| crystal | space group | system | experimental value | method | result |
|---|---|---|---|---|---|
| Hf1 Pt2 Si1 | P63/mmc, #194 | - | - | r²SCAN | bulk modulus K 216 GPa |
| Li2PtSb | F-43m | Pb substituting for Sb, 1 in 8 | - | GGA-PBE | N(E) within ~0.4 eV of EF 0.304 states/eV per atom |
| Ni3Sn-type MoRh3 | - | - | - | r²SCAN | D_calc 12.00 g/cc; E_compound − E_competing phases -45 meV atom⁻¹; atomisation energy per atom 5.75 eV/atom; N(EF) 0.84 per eV per atom |
| Cs2 F6 Li1 Sc1 | Fm-3m, #225 | - | - | HSE | calculated direct band gap 9.15 eV |
| Ag1 Ir2 Ti1 | P4/mmm, #123 | - | - | PET-OMAD-S (machine-learned potential) | frequency of the lowest Γ-point optical mode (negative values denote imaginary frequencies) 103.0 cm-1 |
| rhombohedral germanium monotelluride | - | - | GeTe (Fm-3m): volume = 26.81 Å³/atom (diffraction) | SevenNet-l3i5 (machine-learned potential) | volume 28.4 Å^3/atom |
| CuBe2GaSe4 | I-4 | - | - | HSE | calculated direct band gap 2.49 eV |
| Au1 Na1 Te2 | C2/m, #12 | - | - | r2SCAN+rVV10 | ΔEf -0.45 eV/atom |
| alpha-PbF2 | Pnma | - | density = 8.445 g/cm³ (orthorhombic), cohesive energy = 244.2 kcal/mol (PbCl2 type) | r2SCAN+rVV10 | D_calc 8.72 g/cc; atomisation energy per atom 4.22 eV/atom |
| Be2 Os2 Ru1 V3 | C2, #5 | - | - | GGA-PBE | D_calc 10.91 g/cc; E_compound − E_competing phases 14 meV atom⁻¹; atomisation energy per atom 6.19 eV/atom; N(EF) 0.46 per eV per atom |
| F5 Mn2 | Imma, #74 | - | F5 Mn2 (phase not stated): density = 3.86 g/cm³ (powder, directly measured, not X-ray) | r2SCAN+U | D_calc 3.28 g/cc; E_compound − E_competing phases 9 meV atom⁻¹ |
| tetragonal zircon bismuth orthovanadate | - | - | - | the Bethe-Salpeter equation (on r2SCAN's bands) | Bethe-Salpeter binding energy Eb of the first singlet exciton 0.432 eV; splitting between the lowest singlet and the lowest bright exciton 0.000 meV; total oscillator strength density of the lowest-lying bright exciton 2.35 per nm³; oscillator strength of the first bright exciton along its strongest polarization direction 7.1 per nm³; singlet–triplet exchange splitting of the lowest exciton 95.3 meV |
| Ag2 C6 Se5 Sr4 | P321, #150 | - | - | r2SCAN+rVV10 | calculated dE_g/d ln V -0.78 eV; dE_g/dP 14.3 meV per GPa; calculated volume deformation potential of the minimum direct band gap -0.78 eV |
| potassium yttrium tetrafluoride | R-3m, #166 | - | - | GGA-PBE | frequency of the lowest Γ-point optical mode (negative values denote imaginary frequencies) 87.03 cm-1; average high-frequency dielectric constant 2.179; isotropically averaged refractive index n(λ → ∞) 1.476; optical birefringence (extraordinary minus ordinary) 0.007 |
| Br4 Pt1 Tl2 | I4/m, #87 | - | - | rev-vdW-DF2 | ΔEf -0.49 eV/atom |
| Bi1 F7 Hg2 | Cm, #8 | - | - | r²SCAN | D_calc 9.12 g/cc; E_compound − E_competing phases 53 meV atom⁻¹; atomisation energy per atom 2.90 eV/atom |
| C15 LaFe2 | Fd-3m, #227 | - | - | r²SCAN | D_calc 7.72 g/cc; E_compound − E_competing phases 223 meV atom⁻¹; atomisation energy per atom 4.20 eV/atom; N(EF) 1.00 per eV per atom |
| BiRhO3 | Pnma | - | - | r²SCAN | magnetic moment per atom 0.00 μ_B/atom |
| Eu1 O8 Sb2 Te1 | C2, #5 | - | - | r²SCAN | bulk modulus K 101 GPa |
| In2 N4 Sc2 Zr3 | R-3m, #166 | - | - | r²SCAN | volume 14.9 Å^3/atom |
| C1 Mn2 P1 Y1 | Cmcm, #63 | - | - | r²SCAN | largest local moment 2.40 Bohr magnetons; magnetization 0.00 T; absolute spin polarisation at the Fermi level 0.0 %; energy gain of the FM state over the most stable alternative spin configuration -120 meV per magnetic atom |
| Ge1 Ni1 Sb1 Ti1 | P4/nmm, #129 | - | - | r2SCAN+rVV10 | volume 16.2 Å^3/atom |
| N1 O2 Y1 Zr1 | Pnma, #62 | - | - | HSE | calculated direct band gap 3.26 eV |
| C3 Ca1 S1 Sr2 | P21/m, #11 | spin polarization neglected | - | r²SCAN | ΔEf -0.80 eV/atom |